First-principles data

triclinic C7H8N2O4 in P-1, #2 | r²SCAN+rVV10 | energy above hull 203 meV/atom | cohesive energy 4.91 eV/atom | density 1.56 g/cm³
monoclinic Hg2PdPuO6 (mercury palladium plutonium oxide) in C2/m, #12 | DFT (r2SCAN) | energy above hull 103 meV/atom | cohesive energy 3.82 eV/atom | density 10.17 g/cm³
monoclinic CrTiVSe4 (chromium titanium vanadium selenide) in Cm, #8 | DFT (r2SCAN) | energy above hull 26 meV/atom | cohesive energy 4.36 eV/atom | density 5.55 g/cm³
TlAgCeF6 in P-31c | DFT (r2SCAN) | energy above hull 91 meV/atom | cohesive energy 4.43 eV/atom | density 5.04 g/cm³ | formation energy with spin-orbit coupling -2.832 eV/atom
monoclinic Lu2Br3 (lutetium bromide) in C2/m, #12 | r²SCAN+rVV10 | energy above hull 27 meV/atom | cohesive energy 4.35 eV/atom | density 6.58 g/cm³
orthorhombic perovskite HfO3Sr in Pnma, #62 | DFT (r2SCAN) | energy above hull 0.0 meV/atom | cohesive energy 6.99 eV/atom | density 7.64 g/cm³ | formation energy with spin-orbit coupling -3.650 eV/atom [experimental value: density = 7.6 g/cm³ (orthorhombic perovskite), formation enthalpy = -1784 kJ/mol (298 K, Kubaschewski's thermochemical tables)]
monoclinic Li2NaO6Rb2Re in C2/m, #12 | DFT (r2SCAN) | energy above hull 64 meV/atom | cohesive energy 4.44 eV/atom | density 4.58 g/cm³ | formation energy with spin-orbit coupling -1.912 eV/atom
CsRb(NO3)2 in C2/c | DFT (r2SCAN) | energy above hull 13 meV/atom | cohesive energy 3.86 eV/atom | density 2.86 g/cm³
rhombohedral Y7IrBr12 (yttrium iridium bromide) in R-3, #148 | r²SCAN+rVV10 | energy above hull 3 meV/atom | cohesive energy 4.66 eV/atom | density 4.73 g/cm³ | formation energy with spin-orbit coupling -1.871 eV/atom
monoclinic Cl8Ge3Sr in Cm, #8 | r²SCAN+rVV10 | energy above hull 119 meV/atom | cohesive energy 3.39 eV/atom | density 2.94 g/cm³
monoclinic Ge2MnO6Zn in C2/c, #15 | r²SCAN+U | energy above hull 21 meV/atom | density 4.87 g/cm³
tetragonal Ba-Sn compound Ba3Sn2 in P43212, #96 | DFT (r2SCAN) | energy above hull 0.0 meV/atom | cohesive energy 3.33 eV/atom | density 5.36 g/cm³ | formation energy with spin-orbit coupling -0.805 eV/atom